First-principles data

We ran r²SCAN on Ni7SiAs2P2 (I4/mmm) and found that its E_f is -0.4 eV per atom.

When Ti4CuZn (P4/mmm) is calculated with HSE06, the theoretical bandgap is 0.0 eV.

When γ-ZnCl2 is calculated with HSE06, the ε_∞ is 2.95, the refractive index is 1.72, the birefringence is 0.058, the normal-incidence reflectance below the band gap is 0.070 and the electronic polarizability is 6.65 Å³ per formula unit. Experiment gives ZnCl2 (phase not stated) a refractive index of 1.687 (at 589 nm).

When the interface between TiPt3 and diamond(001) is calculated with r²SCAN with HSE06 band edges (remark: this method failed its lab check), the Φ_Bn is 4.18 eV and the Φ_Bp is 1.12 eV.

When SrSi2O5 (Cmce) is calculated with r²SCAN, the cell volume per atom is 10 A^3/atom.

When Zr6ZnSn2 (P-62m) is calculated with r²SCAN, the unscreened plasma frequency is 2.88 eV, the RMS Fermi velocity is 2.73 ×10⁵ m/s, the ρλ is 17.2 ×10⁻¹⁶ Ω m², the minimum plasma frequency is 1.95 eV, the highest plasma frequency ω_p in any direction is 4.15 eV and the ρλ product along the best axis is 8.32 ×10⁻¹⁶ Ω m².

We ran r²SCAN+U on TlFe3(CO3)4 (C2) and found that its theoretical bandgap is 0.5 eV.

We ran r²SCAN+rVV10 with HSE06 band edges on F incorporated on the Se sublattice (FSe) in YMgAlSe4 (Imma) (8h site at (0, 0.01, 0.75), under the most favorable growth conditions for the defect) and found that its formation energy for E_F in the middle of the band gap is 0.17 eV.

When Sc15Ti16N32 (P-4m2) is calculated with r²SCAN, the E_f is -2.0 eV per atom.

We ran r²SCAN on CaAu4Zn2Ga (R-3m) and found that its E_f is -0.4 eV per atom.

When C18H38N4O8 (P-1) is calculated with HSE06, the theoretical minimum direct band gap is 6.77 eV and the theoretical band gap with SOC is 6.70 eV.

We ran PET-OMAD-S (machine-learned potential) on MgCdPbZnSe4 (I-4) (under uniaxial strain of -1% in the [110] direction) and found that its cell volume per atom is 28 A^3/atom.

When CsMgCl3·6H2O (C2/c) is calculated with r²SCAN, the G is 8.6 GPa, the Young's modulus of elasticity is 22.3 GPa, the Poisson's coefficient ν is 0.30, the calculated density is 2.00 g/cm³, the hydrostatic bulk modulus is 18.2 GPa and the universal elastic anisotropy index is 0.20.

We ran DD-RSH-CAM on a missing O atom (VO) in fresnoite (Ba2TiSi2O8) (at (0, 0, 0.78), Wyckoff 2a) (remark: further charges may be stable) and found that its double donor level (+1/+2) above E_v is 4.43 eV and its donor level (0/+1) above E_v is 6.62 eV.

When the Hf2NbC3(10-11) surface (P-3m1) (terminated by a half-occupied layer of Nb over C) is calculated with r²SCAN, the isotropic surface stress f (tensile positive) is 1.0 N/m.

When Ag2ZnSiS4 (Pc) is calculated with r²SCAN, the stiffness matrix element C44 is 18.1 GPa, the stiffness matrix element C55 is 20.9 GPa, the stiffness matrix element C66 is 17.3 GPa, the stiffness matrix element C15 is 1.1 GPa, the stiffness matrix element C25 is 0.3 GPa and the stiffness matrix element C35 is 1.6 GPa.

When SrNi6Ga4 (P-6m2) is calculated with r²SCAN, the bulk elastic modulus is 131 GPa.

We ran PBEsol on ε-FeSi (P213) (+3% uniaxial strain along [110]) and found that its E_strained − E_unstrained is 10.61 meV/atom and its uniaxial normal stress (compression negative) is 10.38 GPa.

We ran r²SCAN+rVV10 on HgBe3F6 (R3m) (remark: with spin-orbit coupling) and found that its signed distance to the hull of all other phases (positive above) is 71 meV/atom.

When La4Ru4Si3Ge (I4mm) is calculated with PBEsol, the longitudinal sound speed in the polycrystalline material is 4.257 km/s, the transverse sound velocity v_t of the polycrystalline aggregate is 2.367 km/s and the θ_D from elastic constants is 284.8 K.

We ran r²SCAN on KNaLaNbO5 (P4/nmm) and found that its Fröhlich coupling constant α for electrons is 3.75, its polaronic binding energy of a conduction electron is 201 meV, its electron polaron effective mass is 2.2 m_e, its Fröhlich polaron coupling constant for holes is 7.13 and its average LO phonon energy is 51 meV.

When BaLaI4 (C2/c) is calculated with r²SCAN+rVV10, the density of states at the Fermi level is 0.016 per eV per atom.

We ran r²SCAN+rVV10 on CH5MnO4P (Pnma) and found that its theoretical minimum direct band gap is 3.48 eV.

When SrAu2Al2 (I4/mmm) is calculated with r²SCAN, the L* (CIELAB colour) is 89, the color coordinate a* is -3, the CIELAB yellow-blue coordinate b* is 7 and the C* (CIELAB color) is 8.

We ran r²SCAN on ordered Sr0.5Ca0.5GaAl (P-3m1) and found that its intensity reflection coefficient at 450 nm is 38 %, its intensity reflection coefficient at 550 nm is 44 %, its intensity reflection coefficient at 633 nm is 54 % and its intensity reflection coefficient at 650 nm is 54 %.

When Zr5Te4 (I4/m) (+1.6% biaxial strain parallel to (001)) is calculated with OFR2, the density of states within about 0.2 eV of the Fermi energy is 0.666 states/eV per atom.

When Na3NpO4(OH)2·2H2O (P2_1/c) is calculated with r²SCAN, the cell volume per atom is 10 A^3/atom. Experimentally, Na3NpO4(OH)2·2H2O (P21/c) has a volume of 10.60 Å³/atom (100 K, diffraction).

When Ca3SiO4Cl2 (P2_1/c) is calculated with r²SCAN, the Fröhlich coupling constant α for electrons is 3.11, the polaronic binding energy of a conduction electron is 156 meV, the electron polaron effective mass is 1.2 m_e and the average LO phonon energy is 48 meV.

When α-O (4.5 GPa) is calculated with r²SCAN+D3(BJ), the lowest q = 0 optical phonon frequency ν_opt (minus sign if imaginary) is 43.82 cm⁻¹.

We ran PBEsol on Cd4SSe2Te (Pmm2) and found that its lowest q = 0 optical phonon frequency ν_opt (minus sign if imaginary) is 31.51 cm⁻¹, its mean κ_lat (T = 300 K) is 4.239 W/(m K) and its lattice thermal conductivity (κ_xx + κ_yy + κ_zz)/3 at 300 K with one isotope per element is 4.295 W/(m K).

When BaAg3 (R-3m) is calculated with r²SCAN, the cell volume per atom is 27 A^3/atom.

When holes in KCu3Te2 (C2/m) is calculated with r²SCAN + spin-orbit coupling (remark: The undoped crystal's own electrons and holes change the coefficient by 10 μV/K or more up to 10¹⁸ per cm³ at 900 K, and the second set's often at heavier doping and lower temperature too. Those values hang on the gap, and on giving electrons and holes the same relaxation time. r2SCAN usually makes a gap too narrow. HSE06 gives these bands a gap of 1.28 eV), the maximum PF/τ at 300 K is 11 ×10¹⁰ W/(m K² s) and the maximum PF/τ at 600 K is 22 ×10¹⁰ W/(m K² s).